{"formula": "CsMnCl4", "sg": "R-3", "xc": "DFT (PBE)", "density [g/cm³]": 2.81, "energy above competing phases [meV/atom]": 12, "cohesive energy [eV/atom]": 3.12}
{"formula": "Al3P2As", "sg": "I-4m2", "xc": "DFT (r2SCAN)", "remark": "doubtful", "electron effective mass [m_e]": 0.33}
{"formula": "MnTiO4 (manganese titanium oxide)", "sg": "I41md", "xc": "PBE+U", "magnetic moment [μB/atom]": 0.50}
{"formula": "Li2Co2(PO4)(P2O7)", "sg": "Cm", "xc": "r²SCAN+U", "density [g/cm³]": 3.44}
{"formula": "NaNiSb2", "sg": "P-3m1", "xc": "DFT (PBEsol)", "density [g/cm³]": 5.82, "states at Fermi level [per eV per atom]": 0.28}
{"formula": "chalcopyrite CGSe", "sg": "I-42d", "xc": "DFT (PBEsol)", "bulk modulus [GPa]": 71, "measured": "bulk modulus 71 GPa (chalcopyrite)"}
{"formula": "Rb3Cr4F12 (rubidium chromium fluoride)", "sg": "P1", "xc": "r²SCAN+U", "largest atomic moment [μB]": 3.09, "magnetisation [T]": 0.62, "lead of parallel spins over the best other order [meV per magnetic atom]": 4}
{"formula": "Tc2AlB2 (technetium aluminum boride)", "sg": "P4/mbm", "xc": "DFT (PBEsol)", "volume [Å³/atom]": 10.2}
{"formula": "iridium", "case": "+3% (001) biaxial strain, out-of-plane dimension fixed", "xc": "DFT (PBEsol)", "theoretical band gap [eV]": 0.00, "measured": "unstrained Ir (fcc, Fm-3m): band gap 0 eV (a metal, no gap)"}
{"formula": "Heusler LiPd2Ge", "sg": "Fm-3m", "case": "-3% [001] uniaxial strain", "xc": "DFT (r2SCAN)", "resistivity times mean free path, ρλ (in the basal plane) [10⁻¹⁶ Ω m²]": 7.523, "resistivity times mean free path, ρλ (along c) [10⁻¹⁶ Ω m²]": 8.560}
{"formula": "Li-Au-In compound LiAuIn4", "sg": "I422", "xc": "DFT (r2SCAN)", "share of sunlight that a flat surface absorbs [%]": 15, "plasmonic quality −ε1/ε2 at 300 nm": 2.62, "reflectance at 300 nm [%]": 80, "transmittance of daylight through a film 10 nm thick [%]": 16}
{"formula": "W3S14 (tungsten sulfide)", "sg": "C2", "case": "non-spin-polarized", "xc": "r²SCAN+rVV10", "density [g/cm³]": 4.11, "cohesive energy [eV/atom]": 4.45}
{"formula": "CsBaI3 (cesium barium iodide)", "sg": "Cmcm", "xc": "an estimate of Eu²⁺'s light (r²SCAN+U ΔSCF and a learned potential's force constants)", "estimated Stokes shift of Eu²⁺ [eV]": 0.16, "estimated width of Eu²⁺'s emission band at 300 K [meV]": 153}
{"formula": "W2Mo2S3Se5", "sg": "Pm", "case": "+1.2% (001) biaxial strain", "xc": "GFN1-xTB (tight binding)", "theoretical smallest direct gap [eV]": 1.374}
{"formula": "Rh-Pt-Al compound RhPtAl2", "sg": "P4/mmm", "xc": "DFT (r2SCAN)", "density of states within about 0.2 eV of the Fermi level [states/eV per atom]": 0.382, "mean Fermi velocity [10⁵ m/s]": 6.180, "elastic constant C11 [GPa]": 219.3, "elastic constant C12 [GPa]": 238.8, "elastic constant C13 [GPa]": 158.7, "elastic constant C33 [GPa]": 335.1}
{"formula": "AgBiCdSe3 (silver bismuth cadmium selenide)", "sg": "P3m1", "xc": "DFT (r2SCAN)", "volume [Å³/atom]": 24.5}